First-principles data

According to PBEsol, SrSnP₂O₈ (C2/m) has a lowest Γ-point phonon frequency excluding acoustic modes (imaginary reported as negative) of -37.62 cm^-1, a mean high-frequency relative permittivity of 2.987 and an isotropically averaged refractive index n(λ → ∞) of 1.728. According to PBEsol, Y₃Cd₂Ag (P4/mmm) has a lowest Γ-point phonon frequency excluding acoustic modes (imaginary reported as negative) of 67.67 cm^-1, a phonon-limited basal-plane resistivity at room temperature of 47.55 μΩ·cm, a ρc (phonon-limited, 300 K) of 56.31 μΩ·cm, an electron-phonon interaction constant lambda of 0.454 and an electron mean free path (EMFP) at room temperature of 3.256 nm. According to r2SCAN, Al₃BN₂P₂ (P4̄m2) (12 GPa) has a lowest Γ-point phonon frequency excluding acoustic modes (imaginary reported as negative) of 171.3 cm^-1. At the r2SCAN level, ordered GeS₀.₂Se₀.₆Te₀.₂ (R3m) ((0001) in-plane biaxial strain of -0.5%) shows a lowest Γ-point phonon frequency excluding acoustic modes (imaginary reported as negative) of 34.68 cm^-1. At the LDA level, CrB-type CaSi shows a lowest Γ-point phonon frequency excluding acoustic modes (imaginary reported as negative) of 153.7 cm^-1. At the BEEF-vdW level, TiOsTl₂ (F4̄3m) shows a lowest Γ-point phonon frequency excluding acoustic modes (imaginary reported as negative) of 27.99 cm^-1. At the MACE-MPA-0 (machine-learned potential) level, ordered Mg₀.₂Hg₀.₆Zn₀.₂Te (R3m) shows a lowest Γ-point phonon frequency excluding acoustic modes (imaginary reported as negative) of 18.98 cm^-1. According to vdW-DF-C09, 1T-PdSe₂ (P3̄m1) has a lowest Γ-point phonon frequency excluding acoustic modes (imaginary reported as negative) of 123.1 cm^-1. At the LDA level, RhSn₂ (Fm3̄m) shows a lowest Γ-point phonon frequency excluding acoustic modes (imaginary reported as negative) of 150.7 cm^-1. At the PET-OMat-S (machine-learned potential) level, CrHfPt₆ (P4/mmm) shows a lowest Γ-point phonon frequency excluding acoustic modes (imaginary reported as negative) of 80.17 cm^-1. At the PBEsol level, BaZrPb2O6 (P4mm) shows a lowest Γ-point phonon frequency excluding acoustic modes (imaginary reported as negative) of -98.92 cm^-1, a mean high-frequency relative permittivity of 6.358 and an isotropically averaged refractive index n(λ → ∞) of 2.521. At the PBEsol level, Ba₃ScPt₄ (P4/mmm) shows a lowest Γ-point phonon frequency excluding acoustic modes (imaginary reported as negative) of 27.81 cm^-1. According to r2SCAN, NaNiO₂ (P2₁/c) (+4.5% [100]/[010] shear strain) has a lowest Γ-point phonon frequency excluding acoustic modes (imaginary reported as negative) of 122.2 cm^-1. According to HSE06, RuSe2 (P42/mnm) has a lowest Γ-point phonon frequency excluding acoustic modes (imaginary reported as negative) of -55.77 cm^-1. At the PBEsol level, Nb (Fddd) ((010) in-plane biaxial strain of +1.5%) shows a lowest Γ-point phonon frequency excluding acoustic modes (imaginary reported as negative) of 55.05 cm^-1. According to HSE06+D3(BJ), ordered Zr₀.₅Ti₀.₅Te₂ (P2/m) (under uniaxial strain of -3% in the [001] direction, other dimensions fixed) has a lowest Γ-point phonon frequency excluding acoustic modes (imaginary reported as negative) of 76.07 cm^-1. At the PBEsol level, Y₂B (R3̄m) shows a lowest Γ-point phonon frequency excluding acoustic modes (imaginary reported as negative) of 110.0 cm^-1. According to rVV10, Ti2SSeTe2 (P3m1) has a lowest Γ-point phonon frequency excluding acoustic modes (imaginary reported as negative) of 22.45 cm^-1. In experiments on unstrained CaMgC2O6 (R-3), the thermal conductivity is 4.72 W/(m K) (polycrystal, 300 K, steady-state longitudinal heat flow). In experiments on unstrained CaMgC2O6 (dolomite, R-3), the thermal conductivity is 4.7 W/(m K) (single crystal, in the basal plane, 298 K) and the thermal conductivity is 4.3 W/(m K) (single crystal, along c, 298 K). At the r2SCAN level, dolomite CaMgC₂O₆ (R3̄) (+1.5% uniaxial deformation along [0001]) shows a lowest Γ-point phonon frequency excluding acoustic modes (imaginary reported as negative) of 150.4 cm^-1, a Tr(κL)/3 at room temperature of 7.410 W/(m·K), a phonon thermal conductivity κph in the plane normal to c at room temperature of 7.861 W/(m·K), a lattice thermal conductivity parallel to c (300 K) of 6.509 W/(m·K) and an average lattice thermal conductivity of the isotopically pure crystal at room temperature of 7.460 W/(m·K). According to r2SCAN+D3(BJ), HfSe3 (P21/m) (-0.75% uniaxial strain along [010]) has a lowest Γ-point phonon frequency excluding acoustic modes (imaginary reported as negative) of 49.73 cm^-1. At the SevenNet-l3i5 (machine-learned potential) level, ordered W₀.₅Mo₀.₅CrC (Pm) shows a lowest Γ-point phonon frequency excluding acoustic modes (imaginary reported as negative) of 111.3 cm^-1. According to PBEsol, InGa₃N₃Sb (P3m1) has a lowest Γ-point phonon frequency excluding acoustic modes (imaginary reported as negative) of 29.36 cm^-1. At the r2SCAN level, LaHgBiO (P4/nmm) shows a lowest Γ-point phonon frequency excluding acoustic modes (imaginary reported as negative) of 28.28 cm^-1. According to Hartree-Fock, ordered In₀.₂Al₀.₈P (R3m) (4.5 GPa) has a lowest Γ-point phonon frequency excluding acoustic modes (imaginary reported as negative) of 63.93 cm^-1. According to r2SCAN, TiAg₂ (P4/nmm) has a lowest Γ-point phonon frequency excluding acoustic modes (imaginary reported as negative) of 59.25 cm^-1. At the r2SCAN level, NbVRu (I4mm) shows a lowest Γ-point phonon frequency excluding acoustic modes (imaginary reported as negative) of 158.7 cm^-1. At the r2SCAN level, Co2AlSi (Fm-3m) shows a lowest Γ-point phonon frequency excluding acoustic modes (imaginary reported as negative) of 253.3 cm^-1. According to HSE06, Y2N (R-3m) has a lowest Γ-point phonon frequency excluding acoustic modes (imaginary reported as negative) of 36.83 cm^-1. According to r2SCAN, In₅N₃As₂ (R3̄m) has a lowest Γ-point phonon frequency excluding acoustic modes (imaginary reported as negative) of 51.11 cm^-1. According to r2SCAN, MoNi (P2₁/m) has a lowest Γ-point phonon frequency excluding acoustic modes (imaginary reported as negative) of 115.6 cm^-1. According to PBEsol, SiGe5Sb8 (Cc) has a lowest Γ-point phonon frequency excluding acoustic modes (imaginary reported as negative) of 15.91 cm^-1. According to PET-OMat-S (machine-learned potential), CsMgCuSe₂ (Cmme) has a lowest Γ-point phonon frequency excluding acoustic modes (imaginary reported as negative) of -38.80 cm^-1.